Simulation summary

Within PET-OMat-S (machine-learned potential), RhNiZn2 (P4/mmm) is found to have a G_VRH of 66.77 GPa, a Young's modulus E in the Hill approximation of 175.8 GPa, a C11 of 267.6 GPa, a C12 of 69.13 GPa, a C13 of 140.0 GPa and a C33 of 199.9 GPa.
Within DFT (PBEsol), double perovskite Ba2NiMoO6 (Fm-3m) is found to have a G_VRH of 74.83 GPa, a Young's modulus E in the Hill approximation of 192.1 GPa, a C11 of 227.5 GPa, a C12 of 107.9 GPa, a C44 of 86.94 GPa and a maximum local spin moment of 1.561 Bohr magnetons. Measurements on it find an ordered moment of 2.04 μB (for Ni, by neutron diffraction, on a powder).